DFT results

According to r2SCANh, YFO in R3c, No. 161 has a maximum on-site magnetic moment of 3.90 μB, a μ_0M_s of 0.00 T and an energy by which FM order is favored over the best competing order of -216 meV per magnetic atom. In experiments on YFeO3 (orthoferrite, Pnma), the saturation magnetisation is 0.0105 T (single crystal). At the r2SCAN+rVV10 level, LiGdHg10Se4S8 in P1, No. 1 (remark: the magnetic order is undecided) shows a maximum on-site magnetic moment of 6.97 μB, a μ_0M_s of 0.13 T and an energy by which FM order is favored over the best competing order of 0.0 meV per magnetic atom. According to DFT-r2SCAN, pyrochlore Lu2Mn2O7 has a maximum on-site magnetic moment of 2.57 μB, a μ_0M_s of 0.59 T and an energy by which FM order is favored over the best competing order of 1 meV per magnetic atom. In experiments on it, the saturation moment per atom is 0.4727 μB (powder, 5 K, magnetization versus field). At the DFT-r2SCAN level, FeZn3 in P63/mmc shows a maximum on-site magnetic moment of 2.72 μB, a μ_0M_s of 0.00 T, an absolute spin polarisation at the Fermi level of 0.00 % and an energy by which FM order is favored over the best competing order of -23 meV per magnetic atom. According to DFT-r2SCAN, MnGeO4 in Pmn21 has a maximum on-site magnetic moment of 2.42 μB, a μ_0M_s of 0.00 T and an energy by which FM order is favored over the best competing order of -30 meV per magnetic atom. According to r2SCAN+U, CoPtAsO6 in P-31c, No. 163 (remark: the magnetic order is undecided) has a maximum on-site magnetic moment of 2.73 μB, a μ_0M_s of 0.50 T, an absolute spin polarisation at the Fermi level of 96 % and an energy by which FM order is favored over the best competing order of 2 meV per magnetic atom. According to DFT-r2SCAN, Mn3Pd5 in Cmmm, No. 65 has a maximum on-site magnetic moment of 4.16 μB, a μ_0M_s of 0.42 T, an absolute spin polarisation at the Fermi level of 4 % and an energy by which FM order is favored over the best competing order of -82 meV per magnetic atom. Experimentally, Mn3Pd5 (Cmmm) has an ordered moment of 4.2 μB (orthorhombic, powder, for Mn, one of two inequivalent Mn sites, neutron diffraction). At the r2SCAN+rVV10 level, CoGaTaS5 in P21/m shows a maximum on-site magnetic moment of 1.77 μB, a μ_0M_s of 0.00 T, an absolute spin polarisation at the Fermi level of 0.00 % and an energy by which FM order is favored over the best competing order of -11 meV per magnetic atom.